Simulation summary

According to r2SCAN, orthorhombic In2Sr [Imma, #74] has an average interband ε₂ between 800 and 2500 nm of 28. According to r2SCAN, Au6Ga2Al [P-62m] has a ρλ product along the least favorable axis of 12.4 ×10⁻¹⁶ Ω m². At the SOGGA level, orthorhombic AgEu4As [Cmmm, #65] shows a magnetic moment per atom of 4.92 Bohr magnetons per atom. At the DD-RSH-CAM level, chalcopyrite magnesium silicon nitride (+3% biaxial strain in the (001) plane, other dimensions held) shows a theoretical Eg of 5.63 eV. In the lab, unstrained MgSiN2 (Pna21) shows a band gap of 5.6 eV (X-ray emission and absorption). At the r2SCAN+rVV10 level, tetragonal Pb2Rb3I2Br5 [I4/mmm, #139] shows an E_hull of 58 meV/atom, a cohesive energy of 2.99 eV per atom, a ρ of 4.34 g/cc and a formation energy with SOC of -1.358 eV per atom. At the r2SCAN level, tetragonal TlRb3F6 [I4/mmm, #139] shows an E_hull of 103 meV/atom, a cohesive energy of 3.51 eV per atom, a ρ of 4.21 g/cc and a formation energy with SOC of -2.538 eV per atom. According to r2SCAN, tetragonal GaFeMnCr [I-4m2, #119] has a magnetic moment per atom of 0.54 Bohr magnetons per atom. According to r2SCAN, VMn6Ge [P4/mmm] has a magnetic polarization J of 0.41 T and a spin polarisation P(EF) of -25 %. According to r2SCAN, monoclinic Sn4LaSr [P2/m, #10] has a ρ of 6.102 g/cc, a mean nearest-neighbour (NN) spacing of 3.050 Å, a lattice parameter a of 4.892 Å, a cell parameter along the b axis of 4.738 Å, a lattice parameter c of 8.235 Å and a lattice angle β of the conventional cell of 90.16 deg. According to r2SCAN+U, YMg7Ni16O32 [I-42m] (remark: the magnetic order is undecided) has a site magnetic moment (max.) of 1.12 μ_B, a magnetic polarization J of 0.35 T, a magnitude of the spin polarisation P at the Fermi energy of 100 % and a ferromagnetic stabilization energy relative to the lowest competing magnetic order of 5 meV per magnetic atom. According to r2SCAN, orthorhombic Ce4NS3Cl3(110) [Cmc2_1, #36] (top layer S, then 2 Cl, from the bulk band edges) has an E_vac − E_VBM of 4.47 eV. At the r2SCAN level, tetragonal Zn4CsAs3 [P4/mmm, #123] (at 300 K) shows a cutoff frequency for 50% of the phonon heat transport in 100 nm grains of 48 cm^-1 and a cutoff frequency for 90% of the phonon heat transport in 100 nm grains of 109 cm^-1. At the HSE06 level, monoclinic ordered TlI0.4Br0.6 [C2/m, #12] shows a theoretical Eg of 2.58 eV. At the r2SCAN level, tetragonal Ga5Rh4Fe [P4/mmm, #123] shows a ρ of 10.12 g/cc, an energy relative to the most stable decomposition products of 44 meV/atom, a cohesive energy of 4.64 eV per atom and an electronic density of states at the Fermi level N(EF) of 0.28 per eV per atom. According to r2SCAN, tetragonal Pa2BaLi2O7 [I4/mmm, #139] has a ⟨q_Bader⟩(Li) of 0.91 e, a ⟨q_Bader⟩(Ba) of 1.60 e, a ⟨q_Bader⟩(Pa) of 2.93 e and a ⟨q_Bader⟩(O) of -1.33 e. According to r2SCAN+rVV10 shifted to the HSE06 gap, orthorhombic RhTaS4 [Pmn2_1, #31] has a theoretical onset energy in excess of the band gap Eg of 0.06 eV, an optical absorption edge at 10 μm⁻¹ (direct transitions only) of 1.52 eV, an α at 589 nm (direct transitions only) of 8.3 per μm and an ideal solar cell efficiency for a 0.5 μm thick absorber with direct absorption only of 29.8 %. According to r2SCAN, orthorhombic Cu6ZrY [Pmm2, #25] has a mean atomic volume of 15.2 Å³ per atom. According to r2SCAN, orthorhombic Bi2Li [Pnnm, #58] has an intermediate-to-maximum principal plasma frequency ratio of 0.46, an α_sol (flat surface) of 39 %, a T_vis (daylight, 10 nm thick film) of 39 %, a localized surface plasmon resonance quality factor −ε1/ε2 at 633 nm of 0.75, an optical reflectivity at a wavelength of 633 nm of 54 % and a polarization-dependent reflectance difference (633 nm) of 60 points. At the r2SCAN+rVV10 level, LiAlBr4 [P-42c] shows an electric field gradient Vzz at Li of -0.009 ×10²¹ V/m², an asymmetry parameter of the electric field gradient at Li of 0.00, a Li NQCC (absolute value) of 0.0084 MHz, a highest zero-field quadrupole resonance frequency of the Li nuclei of 0.0042 MHz, an electric field gradient Vzz at Al of -0.12 ×10²¹ V/m² and an asymmetry parameter of the electric field gradient at Al of 0.54. At the r2SCAN level, cubic GaPdNiZr [F-43m, #216] shows a dip position in the reflection spectrum of 700 nm and a R at the reflectance dip of 39 %. At the r2SCAN level, KAlSb4 [Pnma] shows a ρ of 4.53 g/cc, an energy relative to the most stable decomposition products of -32 meV/atom and a cohesive energy of 2.76 eV per atom. According to r2SCAN, tetragonal PtFeHf2 [P4/mmm, #123] has an asymmetry parameter of the electric field gradient at Hf of 0.00, an electric field gradient Vzz at Fe of 1.65 ×10²¹ V/m² and an asymmetry parameter of the electric field gradient at Fe of 0.00. At the PBEsol level, rhombohedral lanthanum aluminate [R-3c, #167] shows a frequency of the lowest Γ-point optical mode (negative values denote imaginary frequencies) of 28.17 cm^-1, a direction-averaged lattice contribution to the thermal conductivity at 300 K of 8.287 W/(m·K), a basal-plane (⊥ c) lattice thermal conductivity at T = 300 K of 7.595 W/(m·K), a κL along the c axis at 300 K of 9.672 W/(m·K) and a mean κ_lat of the monoisotopic crystal at T = 300 K of 8.295 W/(m·K). In experiments on LaAlO3 (R-3c), the thermal conductivity is 9 W/(m K) (295 K), the thermal conductivity is 0.32 W/(cm K) (single crystal, substrate at superconducting YBCO bolometer operating temperature) and the thermal conductivity is 11.5 W/(m K) (295 K, dc heated bar). At the r2SCAN+rVV10 level, amorphous Hf39Zr36La25 oxynitride with 40% N (remark: a learned potential made the glass; this method failed its lab check; its conductivities tend to be low) shows a thermal conductivity at 600 K from Allen-Feldman theory of 0.896 W/(m·K). At the r2SCAN level, SmP5O14 [P21/c] (remark: 4f levels left out) shows a theoretical Eg of 6.34 eV. At the HSE06 level, a Gd-on-Hf substitution in a-Hf33.33O66.67 (remark: this method failed its lab check; a learned potential made the glass; the carrier often lies away from the defect) shows a σ of ε(0/-1) − E_VBM over sites of 0.19 eV. At the r2SCAN+rVV10 level, C48H20Cl4 [P-1] shows a m* of holes at 4° from the a-axis of 6.9 m₀, a m* of holes at 8° from the c-axis of 17 m₀ and an effective mass of holes at 8° to the ac-plane normal of 32 m₀. At the r2SCAN level, a neutral O vacancy defect in γ-Ta2Ba4O9 [P6_3/m, #176] (site 6h at 0.47 0.05 0.25, O-rich) shows a formation energy of the unrelaxed defect of 6.30 eV and a change in total magnetization of 0.0 μ_B. At the r2SCAN+rVV10 level, tetragonal silver gallium selenide [P-4m2, #115] (at 300 K) shows a 100 × F_cubic/F_harmonic at classical thermal displacements of 22, a percentage of the inverse lifetime of heat-carrying phonons due to four-phonon collisions of 31 and a tunnelling contribution as a percentage of thermal conductivity of 9. According to r2SCAN, NdCr2Si2 [I4/mmm] has a total magnetic moment without the 4f contribution of 0.00 μB per formula unit. According to r2SCAN, MgIr2Si2 [P4/nmm] has an unscreened Drude plasma energy of 4.54 eV, a smallest principal value of unscreened ħω_p of 3.14 eV, a lowest plasmon frequency of 22.18 eV, a localized surface plasmon resonance quality factor −ε1/ε2 at 633 nm of 0.14, a fraction of incident sunlight absorbed by an opaque specimen of 41 % and a visible transmittance T_vis at a film thickness of 10 nm of 22 %. At the r2SCAN level, orthorhombic PtPd2Ca3 [Cmmm, #65] shows an imaginary part of the interband dielectric function at 0.5 eV of 50, an imaginary part of the interband dielectric function at 0.75 eV of 48, an imaginary part of the interband dielectric function at 1 eV of 63, an imaginary part of the interband dielectric function at 1.25 eV of 36, an imaginary part of the interband dielectric function at 1.5 eV of 22 and an imaginary part of the interband dielectric function at 2 eV of 9.6.